First-principles data

With PBEsol, we obtain for Ge2SiC (space group P-4m2) (-2% uniaxial strain along [001]) a near-Fermi-level density of states (DOS, window half-width ≈ 0.2 eV) of 0.062 states/eV per atom, a Hill-averaged shear modulus GH of 75.05 GPa, a Young's modulus E in the Hill approximation of 185.1 GPa, a single-crystal elastic constant C11 of 203.1 GPa, a single-crystal elastic constant C12 of 57.80 GPa and a single-crystal elastic constant C13 of 79.55 GPa.
Calculations on Au with r2SCAN yield a mean atomic volume of 17.8 Å^3/atom. Experimentally, Au (Fm-3m) has a volume of 16.96 Å³/atom (diffraction).
With r2SCAN+rVV10, we obtain for Tl2HfCl6 (space group Fm-3m) (remark: without LO-TO splitting) a maximum zone-center phonon frequency (no LO-TO splitting) of 346 cm⁻¹.
With PET-OMat-S (machine-learned potential), we obtain for CaC2-type LaC2 (under 8 GPa pressure) a lowest zone-centre optic mode frequency (negative when imaginary) of 302.9 cm⁻¹.
With r2SCAN, we obtain for YWN3 (space group R3c) a crystallographic density Dx of 8.55 g/cm^3 and a cohesive energy of 6.47 eV/atom.
Calculations on a sheet of Bi2SSe2 (two layers, parallel, Se over Se) with PBE+D3(BJ) yield an adhesion energy between the two layers of 0.225 J m⁻².
Calculations on LiPt3Zn2H (space group P4/mmm) with r2SCAN yield a mean atomic volume of 12.3 Å^3/atom.
With optB88-vdW, we obtain for CaBiI (space group P2_1/m) a mean atomic volume of 32.8 Å^3/atom.
With PBEsol, we obtain for Cd2SeTe (space group R3m) (remark: without LO-TO splitting) a maximum zone-center phonon frequency (no LO-TO splitting) of 176 cm⁻¹.
With r2SCAN+rVV10, we obtain for YHSe (space group P-6m2) an E_f of -1.69 eV/atom.
Calculations on GaAlO3 (space group R3m) (biaxially strained by -0.5% in the (0001) plane) with HSE06@PBE yield a calculated bandgap of 3.66 eV. When GaAlO3 (alloy, R-3c) is measured, the band gap is 6.45 eV (film, XPS energy-loss onset).
Calculations on Sc3InN4 (space group R-3m) with PBEsol yield an a of 3.207 Å, a cell length c of 31.10 Å, a crystallographic density Dx of 5.499 g/cm^3 and an average nearest-neighbor distance ⟨dNN⟩ of 2.246 Å.
With MS2, we obtain for calcite CaCO3 (space group R-3c) a hole effective mass (harmonic mean over directions) of 2.743 mₑ.
Calculations on CuBS2 (space group I-42d) with PBEsol, quasi-harmonic to first order yield an orientationally averaged linear TEC α at room temperature (GGA-PBEsol) of 7.4 ppm/°C, an average linear thermal expansion coefficient from 300 to 1000 K calculated with PBEsol of 9.0 ppm/°C, a mode-averaged Grüneisen parameter at room temperature calculated with the PBEsol functional of 1.19, a (∂P/∂T)_V at room temperature from PBEsol of 2.77 MPa/K, an a-axis thermal expansion coefficient at room temperature (PBEsol) of 11.1 ppm/°C and a PBEsol thermal expansion coefficient of lattice parameter b at room temperature of 11.1 ppm/°C.
Calculations on a two-dimensional crystal of CdBiO2Cl (space group P2_1/m) (1-layer) with PBE+D3(BJ) yield an energy of cleavage of 0.80 J m⁻².
Calculations on HfMoN2 (space group P-6m2) with SevenNet-l3i5 (machine-learned potential) yield an E_f of -1.03 eV/atom.
With PBE, we obtain for monoclinic CoGe (space group C2/m) (biaxially strained by -1.2% in the (001) plane) a near-Fermi-level density of states (DOS, window half-width ≈ 0.2 eV) of 0.545 states/eV per atom.
With PBEsol+D3+SOC, we obtain for cubic Rb2Se (under 2 GPa pressure) a conduction-band effective mass of 0.31 mₑ.
Calculations on Hf2TiSb (space group I-4) (no spin) with r2SCAN yield a mean atomic volume of 21.0 Å^3/atom.
Calculations on Co7Ir (space group Fm-3m) with PBE yield an E_f of 0.03 eV/atom.
Calculations on MgSn3O4 (space group Cm) with HSE06@PBE yield a calculated bandgap of 1.90 eV.
With r2SCAN, we obtain for LiCrS2 (space group I41/amd) a conduction-band density of states effective mass of 0.91 mₑ, a lightest principal electron mass of 0.20 mₑ, a largest principal value of the conduction-band effective mass tensor of 20.31 mₑ, an interband spacing to the next-higher band at the electron band edge of 0.27 eV, a m*_DOS,h of 3.28 mₑ and an effective hole mass mh* along the direction of smallest mass of 0.64 mₑ.
Calculations on Nb3CN2 (space group I4/mmm) with WC yield a near-Fermi-level density of states (DOS, window half-width ≈ 0.2 eV) of 0.444 states/eV per atom.
With PBEsol+DMFT at 600 K with a fixed double counting, we obtain for Fe4Co3Ir (space group Im-3m) (double counting: fixed, kelvin: 600) a magnetic-ion contribution to the states at the poorer edge of the DMFT gap (0 if there is no gap or a wide band sets it) of 0.0 %.
Calculations on KNdPdO3 (space group C2/m) with PBE yield a crystallographic density Dx of 5.78 g/cm^3 and a decomposition energy ΔEd (compound minus competing phases) of 14 meV atom⁻¹.
Calculations on Rb2MnBr5 (space group P4/mmm) with HSE06 yield an Eg (HSE06) of 1.42 eV.
With r2SCAN+rVV10, we obtain for Zn2In2S5 (space group R3m) a crystallographic density Dx of 4.41 g/cm^3, a decomposition energy ΔEd (compound minus competing phases) of 86 meV atom⁻¹ and a cohesive energy of 3.45 eV/atom.
With HSE06, we obtain for RbIn3S4 (space group I422) a calculated bandgap of 2.64 eV.
With G0W0 with spin-orbit coupling, we obtain for Ca3In2N4 (space group Pnnm) a calculated bandgap of 1.73 eV.
Calculations on InBPSb (space group P3m1) with RPBE (remark: doubtful) yield a conduction-band effective mass of 0.28 mₑ.
With r2SCAN, we obtain for LiPmO2 (space group P4/mmm) a crystallographic density Dx of 6.41 g/cm^3.
Calculations on BGa2AlN4 (space group P-42m) with PET-OMat-S (machine-learned potential) yield an E_f of -0.73 eV/atom.